DFT-PBEsol predicts that Ru₃Cu (P-6m2) has a room-temperature resistivity of 10 μΩ-cm.
DFT-PBEsol gives Ti₂InC MAX phase (ε_biax = -1% in the (0001) plane) a room-temperature resistivity of 11 μΩ-cm. Experiment gives unstrained Ti2InC (P63/mmc) a resistivity of 20 μΩ cm (polycrystal, 295 K).
DFT (r2SCAN) gives Y₃AlO (Pm-3m) a room-temperature resistivity of 31 μΩ-cm.
DFT (r2SCAN) predicts that LiMgIrAl (P4/nmm) has a room-temperature resistivity of 8 μΩ-cm.
DFT (r2SCAN) gives Nb₂AlC MAX phase (P6₃/mmc) (ε_[0001] = +3.6%, uniaxial) a room-temperature resistivity of 17 μΩ-cm. Measurements on unstrained Nb2AlC (P63/mmc) find a resistivity of 39 μΩ cm (295 K).
DFT-PBEsol gives NaCl-type PaP a room-temperature resistivity of 8 μΩ-cm.
DFT (r2SCAN) predicts that AuIn2 (Fm-3m) has a room-temperature resistivity of 8 μΩ-cm. When it is measured, the resistivity is 6.3 μΩ cm (273 K).
DFT (r2SCAN) gives Mo2CSi (P-6m2) a room-temperature resistivity of 23 μΩ-cm.